Computed values

When Ti2Fe3As2 (No. 160) is calculated with r²SCAN (remark: without LO-TO splitting), the highest zone-center phonon frequency is 317 cm-1.
When amorphous Ta60Nb23La17 oxide is calculated with r2SCAN+rVV10 (remark: a learned potential made the glass; this method failed its lab check; its conductivities tend to be low), the Allen-Feldman thermal conductivity (600 K) is 0.767 W/(m K).
We ran HSE on SrSb2 (No. 11) and found that its theoretical band gap is 0.00 eV.
When Y2Co3Ge(10-10) surface (No. 194) (d_slab = 9.0 Å) is calculated with r²SCAN, the mean distance to the nearest neighbour is 2.512 Å, the distance between the film's outermost nuclei is 8.005 Å and the shortest distance between two atoms is 2.269 Å.
When NaInS2 (No. 122) is calculated with r2SCAN+rVV10, the net magnetic moment is 0.00 μB/atom.
We ran r2SCAN+rVV10 with HSE06 band edges on Er on Cs's site in CsErZnSe3 (Cmcm) (in the growth that favours it most) and found that its formation energy with Fermi level at valence band top (charge +2) is -0.48 eV, its formation energy with Fermi level at valence band top (charge +1) is 1.71 eV, its formation energy with Fermi level at valence band top (charge 0) is 3.67 eV, its formation energy with Fermi level at valence band top (charge -1) is 6.05 eV and its formation energy with Fermi level at valence band top (charge -2) is 8.75 eV.
When RhAuBi2 (P-3m1) is calculated with r²SCAN (remark: metallic, and in good metals electrons carry most of the heat), the bulk over shear modulus is 3.89, the longitudinal sound speed is 3.18 km/s, the transverse sound speed is 1.39 km/s, the mean sound speed is 1.57 km/s, the Debye temperature is 164 K and the minimum lattice thermal conductivity is 0.41 W/(m K).
When TiSiO4 (No. 65) is calculated with rigid-ion Morse (force field), the lowest optical phonon at the zone centre (negative if imaginary) is 39.65 cm⁻¹.
We ran r²SCAN on Ba2GaSi3 (No. 69) and found that its absorption of a small sphere in water (400 to 700 nm) is 15 μm²/μm³ and its absorption of a small sphere in water (700 to 1350 nm) is 13 μm²/μm³.
We ran r2SCAN+D3(BJ) on CO2 (R-3m) (at 6 GPa) and found that its lowest optical phonon at the zone centre (negative if imaginary) is 251.2 cm⁻¹.
When a film of cubic LuS(100) on monoclinic Lu2WO6(100) is calculated with r2SCAN+rVV10, the shortest distance across is 2.06 Å and the interface dipole is -0.92 eV.
When holes in Y(CN2)F (P21/m) is calculated with HSE06 + SOC, the Seebeck coefficient at 900 K (doping 1e+18 per cm³) is 734 μV/K, the Seebeck coefficient at 900 K (doping 1e+19 per cm³) is 536 μV/K, the Seebeck coefficient at 900 K (doping 1e+20 per cm³) is 341 μV/K and the Seebeck coefficient at 900 K (doping 1e+21 per cm³) is 171 μV/K.
When tetragonal CdGeAs2(110) deposited on tetragonal AlInP2(112) [zincblende (110)] is calculated with r2SCAN+rVV10 with HSE06 band edges (remark: not checked against measurements), the valence offset (film less substrate) is 0.73 eV and the conduction offset (film less substrate) is -1.00 eV.
We ran r2SCAN+rVV10 on Bi4O5Cl2 (P21/c) and found that its highest vibration at Γ, without the longitudinal shift is 799 cm⁻¹.
When CdClI (P21/m) (+3.6% uniaxial strain along [001], other dimensions held) is calculated with HSE12, the theoretical band gap is 3.64 eV.
We ran HSEsol on L12 Mn3Ge (No. 221) ((001) biaxial strain, ε = -1%) and found that its density of states within about 0.2 eV of the Fermi level is 0.611 states/eV per atom, its spin polarisation near the Fermi level is -59.20 % and its largest spin moment on one atom is 4.238 μB. Experiment gives unstrained Mn3Ge (Pm-3m) an ordered moment of 0.87 μB (powder, for Mn, saturation magnetisation per Mn).